ZnNb<sub>6</sub>Ta in Amm2 by DFT-r2SCAN => real part of the relative permittivity at 633 nm -11, dielectric loss factor ε″ at 633 nm wavelength 29
Na2MgZnSTe2 in Cm by DFT-r2SCAN => mean bond length between the Na site and its 2 nearest neighbours 2.854 angstrom
tetragonal MgF<sub>2</sub>(110)/trigonal SiO<sub>2</sub>(10-10) heterojunction, lattice match 2 by r2SCAN+rVV10 with HSE06 band edges => barrier height for holes going from MgF<sub>2</sub> to SiO<sub>2</sub> -1.99 eV, barrier height for electrons going from SiO<sub>2</sub> to MgF<sub>2</sub> -0.227 eV
InZnPS in R3m, hole carriers by r2SCAN with spin–orbit coupling => thermopower S with 1e+18 carriers/cm³ at 900 K 660 uV/K, thermopower S with 1e+19 carriers/cm³ at 900 K 464 uV/K, thermopower S with 1e+20 carriers/cm³ at 900 K 271 uV/K, thermopower S with 1e+21 carriers/cm³ at 900 K 103 uV/K
Sr<sub>6</sub>YRhB<sub>6</sub>O<sub>18</sub>(3-2-12) slab in R-3, O termination above O, O and O by DFT-r2SCAN => specific surface energy 1.0 J/m²
LuRb<sub>3</sub>Br<sub>4</sub>Cl<sub>2</sub> in P-1 by MS1 => heat of formation -2.1 eV atom⁻¹
InAl3P3As in Amm2, at 0.5 GPa by GFN1-xTB (tight binding) => V/N 22 Å3/atom
θ-MnN in I4/mmm, (001) in-plane biaxial strain of +1.6% by optPBE-vdW => electronic DOS in a window of about ±0.4 eV centered on the Fermi energy 0.469 states/eV per atom, maximum site-projected spin moment 3.147 μB, strain energy 6.400 meV per atom, ⟨σ<sub>∥</sub>⟩ (tension positive) 6.462 GPa; vs experimental value: unstrained MnN (theta-MnN, tetragonally distorted NaCl type, I4/mmm): ordered moment = 3.3 μB (for Mn, 300 K, neutron powder diffraction)